DFT results

Ca2InSbO6 (C2/m), +1.6% biaxial strain in (100), no Poisson relaxation
functional: r2SCAN meta-GGA
softest optical mode frequency at q = 0 (negative if unstable): 54.26 cm⁻¹
average ε_∞: 3.938
orientationally averaged refractive index in the long-wavelength limit: 1.984

TlBiCo2Cl8 (R-3)
functional: r²SCAN+U+rVV10
electron effective mass for density of states calculations: 14 m₀
conduction-band effective DOS at 300 K: 1.3e+21 cm⁻³
energy of the next same-spin conduction band above the lowest conduction band: 0.14 eV
effective mass of holes: 11 m₀
m_dh*: 17 m₀
N_V (300 K): 1.8e+21 cm⁻³

MnCrTeO6 (C2/c)
functional: r²SCAN+U
Mn-projected spin moment magnitude from a calculation with spin-orbit coupling: 3.63 Bohr magnetons
Cr-projected spin moment magnitude from a calculation with spin-orbit coupling: 2.33 Bohr magnetons
total spin magnetization with SOC: 7.00 μB per formula unit

TaVMoIr (F-43m)
functional: r2SCAN meta-GGA
bulk modulus B_0: 255 GPa

Sc2CoNi2 (Immm)
functional: r2SCAN meta-GGA
maximum local spin magnetic moment μ_spin within a sphere: 1.81 Bohr magnetons

Sr2ZrFeO6 (Fm-3m)
functional: r2SCAN meta-GGA
density ρ: 5.494 g cm⁻³
average nearest-neighbor distance: 2.115 angstrom
lattice parameter a: 7.967 angstrom
Sr-site bond length averaged over the 12 nearest neighbours: 2.818 angstrom

HfZrTiS6 (P312)
functional: r²SCAN+D3(BJ)
softest optical mode frequency at q = 0 (negative if unstable): 60.33 cm⁻¹

CuSbSe2 (Cm)
functional: r²SCAN+rVV10
calculated energy gap including spin-orbit interaction: 0.00 eV
expt.: CuSbSe2 (phase not stated): band gap 1.1 eV (approximate)

RbCuZrS3 (Cmcm)
functional: PBE0
lattice parameter a: 3.770 angstrom
length of lattice vector b: 14.813 angstrom
c lattice constant: 9.815 angstrom
expt.: a = 3.76 Å (single crystal, 293 K, single-crystal X-ray diffraction, on the paper's own axes)

La4SnGe (P21/m)
functional: r2SCAN meta-GGA
magnetization M: 0.0 Bohr magnetons per atom

DyCuSn (P63mc)
functional: r²SCAN+SOC
remark: The undoped crystal's own electrons and holes change the coefficient by 10 μV/K or more up to 10²⁰ per cm³ at 300 K, up to 10²⁰ at 600 K and up to 10²¹ at 900 K, and the second set's often at heavier doping and lower temperature too. Those values, of which some even have their sign reversed, hang on the overlap, and on giving electrons and holes the same relaxation time. r2SCAN can close a real gap. In the DFT code and without spin-orbit coupling, HSE06 gives these bands no gap
undoped Seebeck coefficient at 300 K: -13 μV/K
undoped Seebeck coefficient at 600 K: -24 μV/K
undoped Seebeck coefficient at 900 K: -31 μV/K

Ba2ZnBiSb (Cmc21), electrons
functional: r²SCAN+SOC
remark: The undoped crystal's own electrons and holes change the coefficient by 10 μV/K or more up to 10¹⁹ per cm³ at 600 K and up to 10¹⁹ at 900 K, and the second set's often at heavier doping and lower temperature too. Those values hang on the gap, and on giving electrons and holes the same relaxation time. r2SCAN usually makes a gap too narrow. HSE06 gives these bands a gap of 0.25 eV
thermopower at 600 K for a doping level of 1e+18 cm⁻³: -89 μV/K
thermopower at 600 K for a doping level of 1e+19 cm⁻³: -181 μV/K
thermopower at 600 K for a doping level of 1e+20 cm⁻³: -123 μV/K